Simulation summary

[r²SCAN] pyrite-type cobalt ditelluride (remark: metallic, and in good metals electrons carry most of the heat): B/G ratio = 1.43, longitudinal sound velocity vL = 4.13 km s⁻¹, S-wave velocity VS = 2.49 km s⁻¹, Debye sound velocity vD = 2.75 km s⁻¹, T_Debye = 294 K, minimum lattice contribution to the thermal conductivity = 0.65 W/(m K) [measured: CoTe2 (Pnnm): Debye temperature = 273 K (from heat capacity below 7 K, on a single crystal)]
[r²SCAN] Mg2Ir2P in P4/mbm, 193Ir Mössbauer effect: Ir Mössbauer isomer shift with respect to iridium metal = -0.31 mm/s
[PBEsol] Al3PAs2 in Pmm2: average volume per atom = 22 Å³ per atom
[r2SCAN+rVV10 with HSE06 band edges] AgCuGa2Te2Se2 in C2, Sr on Ag's site, in the growth that favours it most: ΔEf(q = +1) with the Fermi energy at the VBM = 1.21 eV, ΔEf(q = 0) with the Fermi energy at the VBM = 2.39 eV, ΔEf(q = -1) with the Fermi energy at the VBM = 3.73 eV
[r2SCAN+U] Lu2CuFeO5 in Pmn2_1: K0 = 149 GPa
[r2SCAN+D3(BJ)] Ag2GaBSe4 in I-4: ΔHf = -0.3 eV atom⁻¹
[r2SCAN+rVV10] P212121 ZnO2H2(001) on P3221 SiO2(10-11), fit 2: shortest distance across the interface = 1.62 Å
[r2SCAN+rVV10 with HSE06 band edges] tetragonal AlInP2 (100) [zincblende (110)]/orthorhombic Ba2ZnAs2 (010) interface: valence band lineup (AlInP2 measured from Ba2ZnAs2) = -0.63 eV, conduction band lineup (AlInP2 measured from Ba2ZnAs2) = 0.44 eV
[r²SCAN] Y4CuSe3 in I4/mmm: average volume per atom = 24 Å³ per atom
[r2SCAN+rVV10] Ba2Ag2NpS5 in C2/m: valence band effective density of states Nv at 300 K = 1.8e+19 cm^-3, VB1–VB2 splitting in the spin channel of the VBM = 0.19 eV, energy separation between the spin-up and spin-down valence-band maxima = 0.10 eV
[r2SCAN with HSE06's shift] melt-quenched amorphous GeSiTeSe (atomic ratio Ge:Si:Te:Se = 13:23:35:29) (remark: a learned potential made the glass): refractive index at a wavelength of 1550 nm = 2.756
[HSE06] AgSe2O5 in Pbcn: largest absolute integrated magnetization in any Ag atomic sphere = 0.52 μB
[r2SCAN+rVV10 and r2SCAN] Bi2Sn3Te6 in R-3m: centre of the most intense infrared absorption band = 38 1/cm, integrated intensity of the strongest infrared absorption band = 7623 km/mol, total intensity of the IR-active modes = 9446 km/mol, highest infrared-active longitudinal optical mode frequency = 141 1/cm
[r2SCAN+rVV10] Al5Sb4P in Cc: average volume per atom = 27 Å³ per atom
[r2SCAN+rVV10] C4H14F5InN2 in Ibam: N-site Vzz = 2.60 ×10²¹ V/m², N-site field-gradient asymmetry parameter = 0.67, magnitude of the N quadrupole coupling constant = 1.28 MHz, highest-frequency N NQR line = 1.18 MHz, In-site Vzz = 8.83 ×10²¹ V/m², In-site field-gradient asymmetry parameter = 0.03
[r2SCAN with HSE06 band edges] lithium orthogermanate in Cmcm, O vacancy, site 8f at 0 0.2 0.51 (remark: further charges may be stable): zero-phonon line (ZPL) for electron capture at q = +1 = 3.67 eV, lattice reorganization energy λ (e⁻ capture, initial q = +1) = 1.35 eV, mean phonon energy Eph for capture of an electron by the +1 charge state = 64 meV, Huang–Rhys factor (lower bound) for electron capture in the +1 charge state = 21.1, classical activation energy for non-radiative electron capture by a centre of charge +1 = 0.99 eV, emission peak energy for radiative electron capture in charge state +1 = 2.32 eV
[r2SCAN+rVV10 shifted to the HSE06 gap] BiSb3Te3S3 in Cm: long-wavelength limit of the optical refractive index n∞ = 4.38, electronic contribution to the dielectric constant = 19.2, RI at 589 nm = 5.72, static electronic birefringence = 0.433, refractive-index anisotropy at 589 nm = 0.899, optical absorption edge at 1 μm⁻¹ (direct transitions only) = 1.08 eV
[r²SCAN] SrNi2P2 in I4/mmm: electron–phonon mass-enhancement parameter λ = 0.60, percentage of the electron-phonon coupling constant λ from the three lowest branches = 35 %, superconducting transition temperature = 2.7 K, Tc (anisotropic) = 3.0 K, Tc (McMillan) = 3.1 K, Tc^AD = 3.2 K [measured: SrNi2P2 (Immm): superconducting temperature = 1.4 K]
[MACE-MPA-0 (machine-learned potential)] AgAl5 in Pmmm: softest optical mode frequency at q = 0 (negative if unstable) = 71.51 1/cm
[PBEsol] Ta3Co2Cu3 in P-62m: average volume per atom = 14 Å³ per atom
[PBEsol] Ta5Ga3 in I4/mcm, (1 0 0) surface plane, 10.2 Å film: WF = 4.5 eV
[SevenNet-l3i5 (machine-learned potential)] GaGeBi2 in Fm-3m (remark: without LO-TO splitting): top zone-centre optical mode = 78 1/cm
[r²SCAN] Ac2O2Se in P-3m1, at 600 K: heat-carrier mean free path (median) = 26 nm, κ-weighted median phonon speed = 2.1 km s⁻¹, median relaxation time of heat-carrying phonons = 12 ps
[r2SCAN+rVV10] Sb2TeBr in R-3m: E above hull = 29 meV/atom, cohesive energy of the solid = 2.66 eV atom⁻¹, density = 5.54 g/cm^3, formation energy per atom including spin-orbit coupling = -0.259 eV atom⁻¹